Table 6. First ionization potential of some elements
Element	IE (eV)
potassium	4.34
calcium	6.11
scandium	6.56
titanium	6.83
vanadium	6.75
chromium	6.77